Calculated properties

KVMoO$_6$ (potassium vanadium molybdenum oxide) (#62) by HSE06 → calculated smallest direct band-gap energy E$_g$,dir 4.45 eV
Pd$_2$ZrO$_6$ (palladium zirconium oxide) (#162) by HSE06 → calculated smallest direct band-gap energy E$_g$,dir 2.83 eV, calculated band gap with SOC 2.81 eV
CaAcAgTe3 (P21/m) by r2SCAN+rVV10 → calculated smallest direct band-gap energy E$_g$,dir 1.27 eV, calculated band gap with SOC 0.93 eV
Cs$_3$AgCu$_2$Cl$_8$ (cesium silver copper chloride) (#12) by HSE06 → calculated smallest direct band-gap energy E$_g$,dir 1.03 eV
Ti2Ni2GaBi (I-42d) by HSE06 → calculated smallest direct band-gap energy E$_g$,dir 0.59 eV, calculated band gap with SOC 0.59 eV, calculated smallest direct gap including spin–orbit coupling (SOC) 0.59 eV
PuHCl (#166) by HSE06 → calculated smallest direct band-gap energy E$_g$,dir 1.56 eV
CoScCrO$_4$ (cobalt scandium chromium oxide) (#91) by HSE06 → calculated smallest direct band-gap energy E$_g$,dir 3.90 eV
Sr$_5$Sn$_2$N$_6$ (strontium tin nitride) (#15) by HSE06 → calculated smallest direct band-gap energy E$_g$,dir 2.14 eV, calculated band gap with SOC 2.14 eV, D$_{calc}$ 5.04 g/cm^3, energy above the convex hull of competing phases 125 meV/atom
NaSr$_4$F$_{10}$ (sodium strontium fluoride) (#12) by HSE06 → calculated smallest direct band-gap energy E$_g$,dir 3.44 eV
Zr$_3$Pt$_4$Sb$_4$ (zirconium platinum antimonide) (#8) by HSE06 → calculated smallest direct band-gap energy E$_g$,dir 1.22 eV
Rb3BiSe3 (P213) by HSE06 → calculated smallest direct band-gap energy E$_g$,dir 2.89 eV, calculated band gap with SOC 2.53 eV
In$_2$Te$_2$Se (#9) by r2SCAN+rVV10 → calculated smallest direct band-gap energy E$_g$,dir 1.30 eV, calculated band gap with SOC 1.13 eV
AcVO$_4$ (actinium vanadium oxide) (#141) by HSE06 → calculated smallest direct band-gap energy E$_g$,dir 4.74 eV, calculated band gap with SOC 4.65 eV, calculated smallest direct gap including spin–orbit coupling (SOC) 4.74 eV
Ba2CaO2F2 (I4/mmm) by r2SCAN → calculated smallest direct band-gap energy E$_g$,dir 3.28 eV
C28H36N2 (P-1) by HSE06 → calculated smallest direct band-gap energy E$_g$,dir 5.26 eV, calculated band gap with SOC 5.23 eV
alpha-platinum(IV) oxide (#164) by HSE06 → calculated smallest direct band-gap energy E$_g$,dir 3.60 eV, calculated band gap with SOC 3.04 eV, calculated smallest direct gap including spin–orbit coupling (SOC) 3.60 eV; vs lab value: PtO2 (P-3m1): band gap 1.3 eV (film, optical)
silicon dioxide (#63) by HSE06 → calculated smallest direct band-gap energy E$_g$,dir 7.26 eV, calculated band gap with SOC 7.26 eV; vs lab value: SiO2 (P42/mnm): optical gap 8.75 eV (single crystal, 290 K, optical absorption threshold); SiO2 (phase not stated): band gap 9.0 eV (indirect)
TiV$_2$MoO$_6$ (titanium vanadium molybdenum oxide) (#146) by r2SCAN+U → calculated smallest direct band-gap energy E$_g$,dir 0.96 eV
GaTaVO$_6$ (gallium tantalum vanadium oxide) (#102) by HSE06 → calculated smallest direct band-gap energy E$_g$,dir 3.19 eV, calculated band gap with SOC 3.17 eV
NpO2(SO4) (P21/c) by r2SCAN+U → calculated smallest direct band-gap energy E$_g$,dir 1.82 eV, calculated band gap with SOC 1.49 eV
CsUS3 (P63/mmc) by HSE06 → calculated smallest direct band-gap energy E$_g$,dir 1.80 eV
MnInAlTe$_4$ (manganese indium aluminum telluride) (#82) by HSE06 → calculated smallest direct band-gap energy E$_g$,dir 2.16 eV, calculated band gap with SOC 1.79 eV
KBTeO$_5$ (#33) by HSE06 → calculated smallest direct band-gap energy E$_g$,dir 4.12 eV
UK$_3$Si$_2$O$_8$ (#164) by HSE06 → calculated smallest direct band-gap energy E$_g$,dir 4.03 eV
YInO3 (P63cm) by B3LYP → calculated smallest direct band-gap energy E$_g$,dir 4.10 eV
HfRuZn4 (F-43m) by HSE06 → calculated smallest direct band-gap energy E$_g$,dir 0.63 eV, calculated band gap with SOC 0.55 eV, calculated smallest direct gap including spin–orbit coupling (SOC) 0.55 eV
GaAlS$_3$ (gallium aluminum sulfide) (#9) by HSE06 → calculated smallest direct band-gap energy E$_g$,dir 3.40 eV
Rb$_3$NpTi$_2$O$_8$ (rubidium neptunium titanium oxide) (#164) by r2SCAN → calculated smallest direct band-gap energy E$_g$,dir 0.86 eV
Tl$_3$U$_2$VS$_6$ (thallium uranium vanadium sulfide) (#12) by HSE06 → calculated smallest direct band-gap energy E$_g$,dir 0.47 eV
Ta$_2$W$_2$O$_{11}$ (tantalum tungsten oxide) (#166) by HSE06 → calculated smallest direct band-gap energy E$_g$,dir 4.34 eV, calculated band gap with SOC 4.20 eV
C$_{14}$H$_{17}$NO$_2$ (#4) by HSE06 → calculated smallest direct band-gap energy E$_g$,dir 5.59 eV, calculated band gap with SOC 5.55 eV
AgCuF4 (P21/c) by HSE06 → calculated smallest direct band-gap energy E$_g$,dir 2.27 eV